Simulation summary

formula & symmetry & case & theory & result & observed \\
\hline
tetragonal Ni4RhPt4 & I4/mmm & - & r2SCAN meta-GGA & interband ε2 (0.5 eV) 136; interband ε2 (0.75 eV) 66; interband ε2 (1 eV) 48; interband ε2 (1.25 eV) 42; interband ε2 (1.5 eV) 36; interband ε2 (2 eV) 28 & - \\
monoclinic Sr3CeTh2As6 & C2/m & - & r²SCAN+rVV10 & hole mass (along a) 0.70 m_e; hole mass (along b) 0.70 m_e; hole mass (normal to the ab plane) 1.1 m_e & - \\
SrHfO3 & P63mc & at 15 GPa & r2SCAN meta-GGA & volume 14 Å³/atom & - \\
SbOF & P21/c & - & r²SCAN+rVV10 & electrons per atom (filled shells, Sb 5s) 1.6; band centre from the valence band top (filled shells, Sb 5s) -5.94 eV; electrons per atom (filled shells, Sb 5p) 1.4; band centre from the valence band top (filled shells, Sb 5p) -3.84 eV; electrons per atom (filled shells, O 2p) 5.0; band centre from the valence band top (filled shells, O 2p) -3.50 eV & - \\
Mo2PtP & C2/m & - & r2SCAN meta-GGA & volume 15 Å³/atom & - \\
orthorhombic ZrRuSi & Imm2 & - & DFT (PBEsol) & volume 16 Å³/atom & ZrRuSi (P-62m): volume = 15.78 Å³/atom (diffraction) \\
hexagonal YF3 & P6_3/m & - & r2SCAN meta-GGA & electron density of states mass 2.0 m_e; effective density of conduction states at 300 K 7e+19 per cm³; distance to the next conduction band 0.16 eV; hole mass 3.8 m_e; hole density of states mass 7.1 m_e; effective density of valence states at 300 K 4.8e+20 per cm³ & - \\
CoRhAsO6 & P-31c & - & r²SCAN+U & bulk over shear modulus 1.89; longitudinal sound speed 6.74 km/s; transverse sound speed 3.76 km/s; mean sound speed 4.18 km/s; Debye temperature 574 K; minimum lattice thermal conductivity 1.7 W/(m K) & - \\
monoclinic Ta2NiSe7 & C2/m & free carriers (electrons) & HSE06 + SOC & Seebeck coefficient at 600 K (doping 1e+18 per cm³) -3 μV/K; Seebeck coefficient at 600 K (doping 1e+19 per cm³) -4 μV/K; Seebeck coefficient at 600 K (doping 1e+20 per cm³) -10 μV/K; Seebeck coefficient at 600 K (doping 1e+21 per cm³) -36 μV/K & - \\
LiScTeSe & P3m1 & - & r²SCAN+rVV10 & density 4.25 g/cm³; energy above competing phases 63 meV/atom; cohesive energy 4.31 eV/atom & - \\
orthorhombic LiTiNO & Pmmn & - & PET-OMAD-S (machine-learned potential) & lowest optical phonon at the zone centre (negative if imaginary) 134.3 cm⁻¹ & - \\
orthorhombic MgAg3ZnAl & Cmcm & - & r2SCAN meta-GGA & shear modulus 27.6 GPa; Young's modulus 75.4 GPa; Poisson ratio 0.36; density 7.36 g/cm³; hydrostatic bulk modulus 91.5 GPa; universal anisotropy index 6.6 & - \\
monoclinic CaNi2O4 & C2/c & - & HSE06 hybrid DFT & calculated least direct gap 2.64 eV & - \\
ZrCu3Ga & P21/m & - & r2SCAN meta-GGA & colour CIELAB (L*) 77; colour CIELAB (a*) 4; colour CIELAB (b*) 4; colour CIELAB (C*) 6 & - \\
Rb2MnO4 & Pnma & - & r²SCAN+U & shear modulus 15 GPa; Young's modulus 38 GPa & - \\
Y6ZnSb2 & P-62m & 121Sb Mössbauer spectrum & r²SCAN+rVV10 & isomer shift against InSb (Sb) 1.79 mm/s; quadrupole coupling (Sb) 0.28 mm/s; field gradient Vzz (Sb) -0.65 ×10²¹ V/m²; field gradient's asymmetry (Sb) 0.00 & - \\